When LaCo4Al [Cmmm] is calculated with r2SCAN, the calculated density is 7.17 g/cm³.
When Ca2ScPt7Si3 [I-4m2] is calculated with r2SCAN, the Sc 3d PDOS per atom integrated over occupied states is 1.8, the mean energy of the filled scandium 3d states measured from the Fermi level is -3.25 eV, the Pt 5d PDOS per atom integrated over occupied states is 9.1, the mean energy of the filled platinum 5d states measured from the Fermi level is -3.83 eV, the Si 3p PDOS per atom integrated over occupied states is 3.1 and the mean energy of the filled silicon 3p states measured from the Fermi level is -4.05 eV.
We ran r2SCAN on HfNi2Si2 [I4/mmm] (at 15 GPa) and found that its N(E) within ~0.2 eV of EF is 0.492 states/eV per atom.
When a scandium substitutional on titanium (Sc_Ti) in TiTaW4 [Cmmm] (1 in 6) is calculated with r2SCAN, the a-axis lattice constant is 4.494 Å, the cell length b is 9.687 Å, the lattice constant c is 4.495 Å, the mean dopant-site bond length (CN = 8) is 2.833 Å and the volume change per atom is 0.651 %.
We ran HSE06 on CsMgH3 [R-3m] and found that its calculated electronic band gap is 3.67 eV.
When CsCd4As3 [R-3m] is calculated with r²SCAN+rVV10, the solar energy absorption of an opaque layer is 63 %, the visible light transmission (VLT) through a 10 nm film is 48 %, the hyperbolic bandwidth is 0.00 eV and the average interband ε₂ between 800 and 2500 nm is 3.5.
We ran r2SCAN on BeGaAlTe4 [I-4] (+0.8% biaxial strain in the (001) plane) and found that its atomic volume is 29.3 A^3/atom.
When lithium orthoniobate [I-42m] is calculated with r²SCAN+U, the modulus of rigidity is 33.9 GPa and the Young's modulus is 86.7 GPa.
We ran r²SCAN+rVV10 on InCrSe3 [Cmc2_1] and found that its net magnetization is 0.00 Bohr magnetons per atom.
We ran PBE0 on SiP2O7 [Pa-3] and found that its atomic volume is 11.3 A^3/atom. Measurements on SiP2O7 (P21/c) find a volume of 10.88 Å³/atom (diffraction).
We ran PET-OMat-S (machine-learned potential) on α-manganese(II) selenide (remark: not the ground state) and found that its atomic volume is 19.9 A^3/atom. Experiment gives it a volume of 20.66 Å³/atom (diffraction).
When the tetragonal LaCuOSe (101)/zinc-blende BN (100) interface is calculated with r²SCAN+rVV10 with HSE06 band edges, the valence band offset Ev(LaCuOSe) − Ev(BN) is 0.41 eV and the conduction band offset Ec(LaCuOSe) − Ec(BN) is -2.75 eV.